Computed values

Within N12, Ti3O4 (I4/mmm) is found to have a cell volume per atom of 9.7 Å^3/atom. Within r2SCAN, Sr5Ga2F16 (Ccce, No. 68) is found to have an effective electron mass in the a direction of 0.56 m₀, an electron effective mass along [010] of 0.57 m₀ and a m_e* along c of 0.58 m₀. Within r2SCAN, Y2IrZn (Fm-3m, No. 225) is found to have a plasma energy of 5.09 eV, a √⟨v_F²⟩ of 6.39 ×10⁵ m/s and a product of electrical resistivity ρ and carrier mean free path λ of 12.3 ×10⁻¹⁶ Ω m². When CuCr2Se4 (Fd-3m) is measured, the bulk modulus is 82 GPa (powder, 300 K, diamond-cell X-ray diffraction in helium). Within r2SCAN, CuCr2Se4 (Fd-3m) is found to have a volume dependence of the magnetic moment, ∂ln m/∂ln V of 0.55 and a bulk modulus (K) of 80.3 GPa.